DFT results

[r2SCAN] BaS₃Sr₂ (P3̄m1, trigonal): lowest optical phonon frequency at Γ (imaginary shown as negative) = 74.71 cm⁻¹, average linear thermal expansion coefficient at 300 K = 12.74 10⁻⁶/K, linear thermal expansivity normal to the c-axis at 300 K = 12.73 10⁻⁶/K, α_c at 300 K = 12.76 10⁻⁶/K, thermodynamic Grüneisen parameter γ_th at 300 K = 1.407, C_P(T = 300 K) = 144.90 J/(mol K)
[r2SCAN] CrW₃ (Pm3̄n, cubic): lowest optical phonon frequency at Γ (imaginary shown as negative) = 106.0 cm⁻¹, average linear thermal expansion coefficient at 300 K = 4.691 10⁻⁶/K, thermodynamic Grüneisen parameter γ_th at 300 K = 1.666, C_P(T = 300 K) = 95.00 J/(mol K), entropy (298.15 K) = 124.36 J/(mol K)
[PBEsol] L12 trititanium aluminide (Ti3Al): lowest optical phonon frequency at Γ (imaginary shown as negative) = 216.7 cm⁻¹, average linear thermal expansion coefficient at 300 K = 9.346 10⁻⁶/K, thermodynamic Grüneisen parameter γ_th at 300 K = 1.390, C_P(T = 300 K) = 94.64 J/(mol K), entropy (298.15 K) = 107.44 J/(mol K) [experiment: Ti3Al (P63/mmc): linear thermal expansion coefficient 12 10⁻⁶/K (296 to 1273 K)]
[r2SCAN] Mg₄RbSr (F4̄3m, cubic): lowest optical phonon frequency at Γ (imaginary shown as negative) = 91.75 cm⁻¹, average linear thermal expansion coefficient at 300 K = 26.34 10⁻⁶/K, thermodynamic Grüneisen parameter γ_th at 300 K = 1.374, C_P(T = 300 K) = 153.24 J/(mol K), entropy (298.15 K) = 250.92 J/(mol K)
[PBEsol] thortveitite-type cadmium pyrovanadate (Cd2V2O7): lowest optical phonon frequency at Γ (imaginary shown as negative) = 83.45 cm⁻¹, average linear thermal expansion coefficient at 300 K = 3.328 10⁻⁶/K, thermodynamic Grüneisen parameter γ_th at 300 K = 0.400, C_P(T = 300 K) = 210.5 J/(mol K), entropy (298.15 K) = 256.5 J/(mol K) [experiment: heat capacity 223 J/(mol K) (320 K, differential scanning calorimetry)]
[r2SCAN] NbNi (P4/mmm, tetragonal): lowest optical phonon frequency at Γ (imaginary shown as negative) = 183.5 cm⁻¹, average linear thermal expansion coefficient at 300 K = 9.166 10⁻⁶/K, thermodynamic Grüneisen parameter γ_th at 300 K = 1.963, C_P(T = 300 K) = 49.02 J/(mol K), entropy (298.15 K) = 65.30 J/(mol K)
[PET-OMAD-S (machine-learned potential)] BeCu₂S₄Sn (I4̄2m, tetragonal): lowest optical phonon frequency at Γ (imaginary shown as negative) = 84.33 cm⁻¹, average linear thermal expansion coefficient at 300 K = 7.859 10⁻⁶/K, thermodynamic Grüneisen parameter γ_th at 300 K = 0.940, C_P(T = 300 K) = 175.52 J/(mol K), entropy (298.15 K) = 226.08 J/(mol K)
[PET-OMAD-S (machine-learned potential)] β-zirconium monosilicide (ZrSi) (Cmcm, orthorhombic): lowest optical phonon frequency at Γ (imaginary shown as negative) = 150.9 cm⁻¹, average linear thermal expansion coefficient at 300 K = 8.429 10⁻⁶/K, thermodynamic Grüneisen parameter γ_th at 300 K = 1.589, C_P(T = 300 K) = 44.52 J/(mol K), entropy (298.15 K) = 49.16 J/(mol K) [experiment: ZrSi (phase not stated): linear thermal expansion coefficient 8.3 10⁻⁶/K]
[PET-OMAD-S (machine-learned potential)] CaMg5P4 (P-3m1): lowest optical phonon frequency at Γ (imaginary shown as negative) = 88.00 cm⁻¹, average linear thermal expansion coefficient at 300 K = 15.77 10⁻⁶/K, thermodynamic Grüneisen parameter γ_th at 300 K = 1.475, C_P(T = 300 K) = 228.9 J/(mol K), entropy (298.15 K) = 267.5 J/(mol K)
[PBEsol] Cd₄MgS₅ (I4̄m2, tetragonal): lowest optical phonon frequency at Γ (imaginary shown as negative) = 38.08 cm⁻¹, mean high-frequency relative permittivity = 5.811, average linear thermal expansion coefficient at 300 K = 2.963 10⁻⁶/K, thermodynamic Grüneisen parameter γ_th at 300 K = 0.346, C_P(T = 300 K) = 229.3 J/(mol K), entropy (298.15 K) = 349.6 J/(mol K)
[r2SCAN] SSeZr (Pnma, orthorhombic): lowest optical phonon frequency at Γ (imaginary shown as negative) = 75.69 cm⁻¹, average linear thermal expansion coefficient at 300 K = 9.994 10⁻⁶/K, thermodynamic Grüneisen parameter γ_th at 300 K = 1.320, C_P(T = 300 K) = 70.29 J/(mol K), entropy (298.15 K) = 93.78 J/(mol K)
[r2SCAN] nickel diarsenide (NiAs2) (C2/c, monoclinic): lowest optical phonon frequency at Γ (imaginary shown as negative) = 89.39 cm⁻¹, average linear thermal expansion coefficient at 300 K = 3.762 10⁻⁶/K, thermodynamic Grüneisen parameter γ_th at 300 K = 0.362, C_P(T = 300 K) = 68.88 J/(mol K), entropy (298.15 K) = 90.57 J/(mol K)
[r2SCAN] CaWO4 (I41/a): lowest optical phonon frequency at Γ (imaginary shown as negative) = 83.26 cm⁻¹, average linear thermal expansion coefficient at 300 K = 10.57 10⁻⁶/K, thermodynamic Grüneisen parameter γ_th at 300 K = 1.129, C_P(T = 300 K) = 113.58 J/(mol K), entropy (298.15 K) = 124.80 J/(mol K) [experiment: linear thermal expansion coefficient 14.1 10⁻⁶/K (scheelite, polycrystal, 298 to 1123 K, dilatometry), Grüneisen parameter 1.248 (tetragonal, 293 K, Hill average of single-crystal elastic constants), heat capacity 114.1 J/(mol K) (single crystal, 298.15 K, adiabatic calorimetry), standard entropy 126.4 J/(mol K) (scheelite, 298.15 K)]
[PET-OMAD-S (machine-learned potential)] half-Heusler RhSnTa: lowest optical phonon frequency at Γ (imaginary shown as negative) = 166.2 cm⁻¹, average linear thermal expansion coefficient at 300 K = 7.004 10⁻⁶/K, thermodynamic Grüneisen parameter γ_th at 300 K = 1.789, C_P(T = 300 K) = 71.55 J/(mol K), entropy (298.15 K) = 100.23 J/(mol K)
[r2SCAN] SeSr₃Te₂ (P3̄m1, trigonal): lowest optical phonon frequency at Γ (imaginary shown as negative) = 66.05 cm⁻¹, average linear thermal expansion coefficient at 300 K = 14.68 10⁻⁶/K, linear thermal expansivity normal to the c-axis at 300 K = 15.00 10⁻⁶/K, α_c at 300 K = 14.05 10⁻⁶/K, thermodynamic Grüneisen parameter γ_th at 300 K = 1.454, C_P(T = 300 K) = 149.28 J/(mol K)
[PET-OMAD-S (machine-learned potential)] half-Heusler AlLiSn: lowest optical phonon frequency at Γ (imaginary shown as negative) = 258.8 cm⁻¹, average linear thermal expansion coefficient at 300 K = 14.90 10⁻⁶/K, thermodynamic Grüneisen parameter γ_th at 300 K = 1.145, C_P(T = 300 K) = 69.18 J/(mol K), entropy (298.15 K) = 91.74 J/(mol K)
[PET-OMAD-S (machine-learned potential)] AsBiCa₂Mg (Cmc2₁, orthorhombic): lowest optical phonon frequency at Γ (imaginary shown as negative) = 47.75 cm⁻¹, average linear thermal expansion coefficient at 300 K = 17.77 10⁻⁶/K, thermodynamic Grüneisen parameter γ_th at 300 K = 1.397, C_P(T = 300 K) = 121.50 J/(mol K), entropy (298.15 K) = 189.85 J/(mol K)
[PBEsol] Ga₂Mg₆N (Fm3̄m, cubic): lowest optical phonon frequency at Γ (imaginary shown as negative) = 79.92 cm⁻¹, average linear thermal expansion coefficient at 300 K = 19.50 10⁻⁶/K, thermodynamic Grüneisen parameter γ_th at 300 K = 1.554, C_P(T = 300 K) = 209.97 J/(mol K), entropy (298.15 K) = 261.81 J/(mol K)
[r2SCAN] InKS₂ (R3m, rhombohedral): lowest optical phonon frequency at Γ (imaginary shown as negative) = 95.02 cm⁻¹, average linear thermal expansion coefficient at 300 K = 15.76 10⁻⁶/K, linear thermal expansivity normal to the c-axis at 300 K = 13.79 10⁻⁶/K, α_c at 300 K = 19.70 10⁻⁶/K, thermodynamic Grüneisen parameter γ_th at 300 K = 1.450, C_P(T = 300 K) = 95.52 J/(mol K)
[PBEsol] AgCd₂GaTe₄ (I4̄2m, tetragonal): lowest optical phonon frequency at Γ (imaginary shown as negative) = 32.31 cm⁻¹, average linear thermal expansion coefficient at 300 K = 5.568 10⁻⁶/K, thermodynamic Grüneisen parameter γ_th at 300 K = 0.597, C_P(T = 300 K) = 194.56 J/(mol K), entropy (298.15 K) = 368.80 J/(mol K)
[PBEsol] ZrPbTe (P4/nmm): lowest optical phonon frequency at Γ (imaginary shown as negative) = 59.62 cm⁻¹, average linear thermal expansion coefficient at 300 K = 11.60 10⁻⁶/K, linear thermal expansivity normal to the c-axis at 300 K = 12.79 10⁻⁶/K, α_c at 300 K = 9.213 10⁻⁶/K, thermodynamic Grüneisen parameter γ_th at 300 K = 1.821, C_P(T = 300 K) = 74.85 J/(mol K)
[PBEsol] BiRhS (P2₁3, cubic): lowest optical phonon frequency at Γ (imaginary shown as negative) = 77.92 cm⁻¹, average linear thermal expansion coefficient at 300 K = 7.957 10⁻⁶/K, thermodynamic Grüneisen parameter γ_th at 300 K = 1.545, C_P(T = 300 K) = 69.84 J/(mol K), entropy (298.15 K) = 93.75 J/(mol K)
[r2SCAN] CdHgMgS₃ (Cm, monoclinic): lowest optical phonon frequency at Γ (imaginary shown as negative) = 34.50 cm⁻¹, average linear thermal expansion coefficient at 300 K = 3.338 10⁻⁶/K, thermodynamic Grüneisen parameter γ_th at 300 K = 0.390, C_P(T = 300 K) = 137.16 J/(mol K), entropy (298.15 K) = 213.06 J/(mol K)
[PET-OMAD-S (machine-learned potential)] AlMgZr₂ (P4/mmm, tetragonal): lowest optical phonon frequency at Γ (imaginary shown as negative) = 114.8 cm⁻¹, average linear thermal expansion coefficient at 300 K = 3.346 10⁻⁶/K, thermodynamic Grüneisen parameter γ_th at 300 K = 0.428, C_P(T = 300 K) = 92.52 J/(mol K), entropy (298.15 K) = 121.08 J/(mol K)